Computed values

Crystal & Symmetry & Case & experimental value & Functional & Result \\
\hline
Co2Al5 & P63/mmc & - & volume = 13.67 Å³/atom (diffraction) & r²SCAN & mean atomic volume 13.4 Å^3/atom \\
AgGaHg₂S₄ & I-42m & strontium dopant on a silver site, in the growth that favours it most & - & r²SCAN with HSE06 band edges & E_f(q = +1, E_F = E_VBM) -0.04 eV; E_f(q = 0, E_F = E_VBM) 1.14 eV \\
silver orthothiophosphate (Ag₃PS₄) & P-43n & - & - & r²SCAN & mean atoms-in-molecules (AIM) charge on Ag 0.47 e; mean atoms-in-molecules (AIM) charge on P 1.45 e; mean atoms-in-molecules (AIM) charge on S -0.72 e \\
AuCaIn₄IrSr & P1 & - & - & r²SCAN & maximum first-shell bond length around strontium 3.640 angstrom \\
Cs2VF6 & Cmcm & - & - & r²SCAN+U & mean force-constant self-term for Cs 37 N/m; mean force-constant self-term for V 542 N/m; mean force-constant self-term for F 114 N/m \\
Ge₂Hf₂Nb & P4/mbm & - & - & r²SCAN & average Bader volume of Hf 15.0 Å^3; average Bader volume of Nb 19.0 Å^3; average Bader volume of Ge 20.5 Å^3 \\
alpha-quartz silicon(IV) oxide & P3₂21 & - & cohesive energy = 6.41 eV per atom (α-quartz), density = 2.65 g/cm³ (β-quartz (low-temperature form, trigonal), 293 K) & r²SCAN & ΔE_hull 0.0 meV/atom; cohesive energy 6.47 eV/atom; ρ 2.63 g cm⁻³ \\
Au₃CuGaZn & P2₁/m & - & - & r²SCAN & Zn NQCC (absolute value) 7.06 MHz; frequency of the uppermost Zn NQR line 2.10 MHz; principal component of the electric field gradient at the gallium site 4.73 ×10²¹ V/m²; quadrupole asymmetry parameter for gallium 0.65; Ga NQCC (absolute value) 19.6 MHz; frequency of the uppermost Ga NQR line 10.5 MHz \\